K2Mn3V2O8(CO3) [P63/m], at 300 K by r2SCAN+U -> single-grain lattice thermal conductivity κl (a axis, 100 nm grain) 1.9 W/(m·K), κL ∥ b (within one 100 nm grain) 1.9 W/(m·K), lattice thermal conductivity along the c axis within a single 100 nm grain 2.0 W/(m·K)
potassium iron chloride KFe3Cl8 [C2/m] by r2SCAN+U+rVV10 -> net magnetization 0.19 T, spin polarization at EF -100 %
AsOF [P21] by r2SCAN -> powder SHG coefficient 0.29 pm/V, maximum SHG coefficient d for parallel pump and harmonic polarizations 0.49 pm/V, nonlinear optical Miller delta δM 0.044 pm/V
(210)-oriented pyrite-type ZnO2 surface, outermost layer a half layer of O, subsurface a half layer of Zn, a half layer of O and O by r2SCAN -> Δz of surface O (positive away from the slab center) -0.07 angstrom
Y4AuZn2Al [R-3m] by r2SCAN -> Fermi-level DOS including spin-orbit effects 0.57 per eV per atom
sodium copper oxide Na2CuO2 [Immm] by r2SCAN+U -> formation enthalpy -1.3 eV atom⁻¹
Na6InF12 [R-3] by r2SCAN -> net magnetization 0.13 T
HgPo [Pnnm] by r2SCAN+rVV10 -> K0 29 GPa
samarium nickel ruthenium germanide SmNiRuGe2 [I-4m2] by PBEsol+U+SOC -> density of states N(E) averaged over approximately EF ± 0.2 eV 0.888 states/eV per atom, largest local spin magnetic moment μ_spin 5.257 μ_B, highest atom-resolved orbital moment mL in absolute value 1.901 μ_B
non-crystalline SnZnMgGaOx (Sn:Zn:Mg:Ga = 31:30:24:15) by r2SCAN+rVV10 (remark: a learned potential made the glass) -> site-averaged Ga Born charge 2.89 e, site-averaged Mg Born charge 2.09 e, site-averaged O Born charge -2.00 e, site-averaged Sn Born charge 3.89 e, site-averaged Zn Born charge 2.11 e
barium silver scandium sulfide BaAgScS3 [Cmcm] by r2SCAN -> hole effective mass along a 0.46 m₀, hole effective mass along the c axis 1.1 m₀, effective mass of holes in the b direction 2.4 m₀
Rb3TaTe2Se2 [Fmm2] by r2SCAN+rVV10 -> principal EFG component Vzz at the Se site -2.48 ×10²¹ V/m², EFG asymmetry (Se) 0.64
K2MoH7 [C2/c] by r2SCAN -> electron DOS mass mde 7.1 m₀, NC (300 K) 4.7e+20 cm⁻³, energy separation to the next conduction band of the same spin 0.00 eV, separation between the spin-up and spin-down conduction band minima 1.51 eV, hole effective mass mp* 2.4 m₀, hole density-of-states effective mass 8.2 m₀
non-crystalline SiTaScOx (Si:Ta:Sc = 51:28:21) by HSE06 (remark: a learned potential made the glass) -> calculated electronic gap counting tail states 5.139 eV
strontium hafnium sulfide Sr2HfS4 [Pbam], uniaxial strain ∥ [010]: +0.5% by r2SCAN+D3(BJ) -> average ε∞ 5.378, orientationally averaged refractive index in the long-wavelength limit 2.319
lanthanum nickel palladium silicide La2NiPdSi4 [Amm2] by r2SCAN -> principal EFG component Vzz at the Ni site 2.03 ×10²¹ V/m², EFG asymmetry (Ni) 0.48, absolute value of the nuclear quadrupole coupling constant of nickel 7.94 MHz, max. NQR freq. (Ni) 4.12 MHz, principal EFG component Vzz at the Pd site 2.12 ×10²¹ V/m², EFG asymmetry (Pd) 0.77
scandium tin boride Sc3SnB [Pm-3m] by r2SCAN -> total e–ph coupling constant 0.16, share of the total EPC constant due to the three lowest-frequency phonon branches 6 %, critical temperature for superconductivity 0.00 K, superconducting Tc from anisotropic theory 0.00 K, γ (with electron-phonon mass enhancement) 3.7 mJ/(K² mol of formula units), spin-summed Fermi-level DOS 0.27 per eV per atom
aragonite (CaCO3), Pr at the Ca position (Pr(Ca)) by HSE06 (remark: 4f levels left out) -> transition level ε(-/+) measured from the VBM 4.33 eV, transition level ε(-/+) measured down from the CBM 1.89 eV
NbIrZn2 [Pmmn], 193Ir Mössbauer spectrum by r2SCAN -> iridium isomer shift referenced to metallic iridium 1.40 mm/s
Y3TiAl8 intermetallic [R3m] by r2SCAN -> resistivity–mean free path product along the worst axis 44.8 ×10⁻¹⁶ Ω m²
Ta3V(PO4)6 [P1] by r2SCAN+U -> E(VB) − E(VB−1) in the spin channel of the valence-band maximum 0.00 eV, splitting between the highest spin-up and highest spin-down valence states 1.97 eV
strontium palladium copper antimonide Sr2PdCuSb2 [P-6m2] by r2SCAN+rVV10 -> distance between the nearest copper and antimony atoms 2.60 angstrom, distance between the nearest palladium and antimony atoms 2.60 angstrom, distance between the nearest strontium and palladium atoms 3.44 angstrom
ordered AlAs0.5Sb0.5 [R3m], +3% axial strain along [0001] at fixed cross-section by r2SCAN -> average nearest-neighbor distance ⟨dNN⟩ 2.551 angstrom, shortest Sb–neighbor distance in the first coordination shell 2.634 angstrom, d_max from Sb to its first coordination shell 2.724 angstrom
strontium zinc sulfide Sr2ZnS3 [Pnma] by r2SCAN -> specific heat cv at 298 K 0.416 kJ/(kg K)
(110)-oriented alpha-HfW2O8 surface, outermost layer O (out of Hf2W2O5), subsurface O, W, O, O, 2 O, O, Hf2W2O4 (out of Hf2W2O5) and O, from the bulk band edges by HSE06 -> CBM depth below vacuum 4.5 eV
Sr2IrPdAl4 [Amm2] by r2SCAN -> principal EFG component Vzz at the Pd site 8.14 ×10²¹ V/m², EFG asymmetry (Pd) 0.20, absolute value of the nuclear quadrupole coupling constant of palladium 130 MHz, max. NQR freq. (Pd) 38.7 MHz
Cd3Te2S [P3m1] by r2SCAN+rVV10 -> density 5.54 g/cm³, signed distance to the hull of all other phases (positive above) 45 meV per atom, cohesive energy (E_coh) 2.57 eV atom⁻¹
Li4BaSrCaSi2N6 [P1] by an estimate of Ce³⁺'s light (PBEsol ΔSCF and a learned potential's force constants, scaled to measurement) -> estimated Eem (Ce³⁺, 5d→4f) 1.31 eV
Ba2Pt4CuGa3 intermetallic [P-4m2] by r2SCAN -> volume-normalized absorption cross section of a small nanosphere in water (400–700 nm) 23 μm²/μm³, volume-normalized absorption cross section of a small nanosphere in water (700–1350 nm) 6.6 μm²/μm³
film of tetragonal MoO2 (100) on orthorhombic YScO3 (110) by r2SCAN+rVV10 -> minimum atom–atom distance between film and substrate 1.94 angstrom, interfacial dipole 1.80 eV
lithium iron oxide Li3Fe3O8 [C2/m] by r2SCAN+U -> net magnetization 0.94 T
RhPBr2 [C2/m] by HSE06+D3 -> calculated band-gap energy 0.9 eV